Calculated properties

WC run on C₂TiV₂ (space group Immm) finished: energy of formation = -0.74 eV per atom
r2SCAN+rVV10 with HSE06 band edges run on film of Ba₂MgWO₆(110) [Fm-3m] on KBr(110) [Fm-3m] finished: valence offset (film less substrate) = 0.32 eV, conduction offset (film less substrate) = -0.91 eV
HSE06 run on MgCN2 (space group R-3m), -1.5% biaxial strain in the (11-20) plane finished: lattice constant c = 13.88 Å, density = 2.495 g/cm³, mean distance to the nearest neighbour = 1.453 Å, shortest distance from Mg to its first shell of neighbours = 2.163 Å, longest distance from Mg to its first shell of neighbours = 2.193 Å, strain normal to the (11-20) plane = 1.115 % [lab value: unstrained MgCN2 (R-3m): a = 3.273, c = 14.128 Å (powder X-ray diffraction)]
r2SCAN shifted to the HSE06 gap run on Ag₂InO₄Y (space group P-3m1) finished: refractive index at 589 nm (across c) = 2.22, refractive index at 589 nm (along c) = 2.12